crystal	space group	system	functional	remark	result	measured
MnAl3N4	Cm	-	r2SCAN	-	calculated E_g 0.00 eV	-
TiCu4Al	Cmmm, orthorhombic	-	optB88-vdW	-	V/N 13.0 Å^3/atom	-
BaNiF4	Cmc21, orthorhombic	(010) face, F termination above F and Ba, from the bulk band edges	r2SCAN+U	-	valence band maximum below the vacuum level 7.60 eV	-
Ba2IrO4	I4/mmm	(101) surface, ending in half a plane of O over Ba	r2SCAN	-	Δz of surface O (positive away from the slab center) -0.04 angstrom	-
Rb2HfSeS2	Cmcm, orthorhombic	-	HSE06	-	calculated E_g^dir 2.61 eV; calculated band gap with SOC 2.60 eV; calculated E_g^dir (with SOC) 2.60 eV	-
FeRhTeO6	P42nm, tetragonal	-	r2SCAN+U	-	EFG tensor eigenvalue V_zz for Fe 1.64 ×10²¹ V/m²; η_Q(Fe) 0.60; EFG tensor eigenvalue V_zz for Rh 4.11 ×10²¹ V/m²; η_Q(Rh) 0.61; EFG tensor eigenvalue V_zz for Te -3.11 ×10²¹ V/m²; η_Q(Te) 0.23	-
AgZn3AuO5	Cm, monoclinic	-	HSE06	-	V/N 13.2 Å^3/atom	-
AgGa2AsSe2	I-4m2, tetragonal	-	r2SCAN+rVV10	-	electron DOS mass m_de 0.073 m₀; 300 K effective density of conduction-band states N_C 4.9e+17 cm⁻³; spacing of the two lowest CBs 1.65 eV; effective mass of holes 0.64 m₀; m*_DOS,h 1.5 m₀; effective density of states in the valence band at 300 K 4.5e+19 cm⁻³	-
ScHf2Pd2	P4/mbm, tetragonal	-	r2SCAN	-	occupation n_3d per Sc atom 1.7; Sc 3d-band center vs. E_F (occupied states) -1.35 eV; occupation n_5d per Hf atom 3.0; Hf 5d-band center vs. E_F (occupied states) -2.15 eV; occupation n_4d per Pd atom 9.1; Pd 4d-band center vs. E_F (occupied states) -4.00 eV	-
MnPd4Al	Cmmm, orthorhombic	-	r2SCAN	-	V/N 14.6 Å^3/atom	-
BaMg2FeH8	P-3m1, trigonal	T = 300 K	r2SCAN	-	heat-carrier mean free path (median) 25 nm; median group velocity of heat-carrying phonons 3.0 km/s; median heat-carrier lifetime 11 ps	-
YHf2P3	Immm, orthorhombic	-	r2SCAN	-	g(E_F) 0.32 per eV per atom	-
Cd2AsBr	I-42d, tetragonal	-	PET-OMAD-S (machine-learned potential)	-	lowest zone-center optical phonon frequency (negative if imaginary) 27.01 cm^-1	-
InSb2S4Cl	C2/m, monoclinic	point defect Vac_In	r2SCAN+rVV10 with HSE06 band edges	further charges may be stable	(3+/2+) defect level above the top of the valence band 0.25 eV; (3+/2+) defect level below the bottom of the conduction band 1.95 eV; (2+/1+) defect level above the top of the valence band 0.70 eV; (2+/1+) defect level below the bottom of the conduction band 1.49 eV; (1+/3-) defect level above the top of the valence band 1.02 eV; (1+/3-) defect level below the bottom of the conduction band 1.18 eV	-
orthorhombic WF6	-	-	DD-r2SCANH with spin-orbit coupling	-	offset of the lowest direct gap above the band gap computed with DD-r²SCANH 0.00 eV	-
YbMn(PO4)2	P-1, triclinic	-	HSE06	-	calculated E_g^dir 3.48 eV	-
Sr2YNi2AlO7	Ima2, orthorhombic	-	r2SCAN	-	Néel transition temperature 117 K; mean-field ordering temperature 194 K; asymptotic Curie temperature -264 K; magnon bandwidth 54 meV; maximum magnon propagation speed 19 km/s	-
NbPd2Zn3	P4/mmm	-	r2SCAN	-	Nb 4d partial density of states at the Fermi level per eV per Nb atom 0.78; Pd 4d partial density of states at the Fermi level per eV per Pd atom 0.13; Zn 3d partial density of states at the Fermi level per eV per Zn atom 0.009	-
ordered YSe0.25S0.75	P63/mmc, hexagonal	-	r2SCAN	-	V/N 21.9 Å^3/atom	-
(C6H8N4)I2	C2/m, monoclinic	-	r2SCAN+rVV10	-	electron m* at 3° relative to the c axis 1.6 m₀; electron m* (∥ b) 1.9 m₀; electron effective mass m* along a direction tilted 3° from the reciprocal axis a* 9.2 m₀	-
AlInN2(010) [wurtzite (10-10)] with a SiO2(110) [I-42d] overlayer	-	-	r2SCAN+rVV10	-	shortest nearest-neighbor distance across the interface 1.70 angstrom	-
rocksalt ScN	-	uniaxial strain ε = +4.5% along [111]	PET-MAD-S 1.6 (machine-learned potential)	without LO-TO splitting	highest optical phonon frequency at Γ 328 cm^-1	ScN (Fm-3m): highest zone-centre phonon 340.7 cm⁻¹ (film, spectroscopic ellipsometry)
SrPbGeS4	P21/m, monoclinic	-	r2SCAN+rVV10	-	m_h* (∥ b) 0.69 m₀; hole effective mass at 5° from [101] 1.8 m₀; hole effective mass at 6° from [10−1] 2.2 m₀	-
Ta2NbSi	Ama2, orthorhombic	-	HSE06	-	mean density of states in a window of roughly ±0.4 eV centred on E_F 0.766 states/eV per atom; highest phonon frequency at q = 0 for the cell used in the calculation 265.7 cm^-1	-
interface between Pt(001) and baddeleyite-type HfO2(−111)	-	-	r2SCAN+rVV10	this method failed a lab check: a work of adhesion's change between two substrates	reversible work per unit area to separate the interface into two free surfaces 1.42 J/m^2; work of adhesion (capped at twice the metal surface energy) 1.42 J/m^2; contact angle (CA) 116 degrees	-
Tl2PbHfS4	C2/c, monoclinic	T = 300 K	r2SCAN+rVV10	-	single-grain lattice thermal conductivity κ_l (a axis, 100 nm grain) 0.67 W/m-K; lattice thermal conductivity along the b axis within a single 100 nm grain 0.90 W/m-K; intragrain lattice thermal conductivity along c for a grain size of 100 nm 0.82 W/m-K	-
CaGa2Al	Pnma, orthorhombic	-	r2SCAN	-	V/N 21.1 Å^3/atom	-
FeSn(10-10)/TiO2(101) [P42/mnm] Schottky contact	-	-	r2SCAN+rVV10 with HSE06 band edges	this method failed a lab check: a barrier's change between two metals on one substrate	Schottky barrier to the conduction band 0.459 eV; Schottky barrier to the valence band 2.92 eV	-
GdSi2 on Ge(110)	-	-	r2SCAN	-	interface energy -0.26 J/m^2	-
CaSn2P2	P63/mmc, hexagonal	-	r2SCAN+rVV10	-	V/N 28.7 Å^3/atom	-
C16H13BrN2O2	P-1, triclinic	-	r2SCAN+rVV10	-	electron effective mass m* 14.00 m₀	-
VPdPt6	P4/mmm, tetragonal	-	r2SCAN	-	modulus of elasticity in shear 93.5 GPa; Young's modulus 250 GPa; Poisson's ratio (μ) 0.34; theoretical density 18.5 g cm⁻³; bulk modulus 252 GPa; universal anisotropy index (5G_V/G_R + K_V/K_R − 6) 0.29	-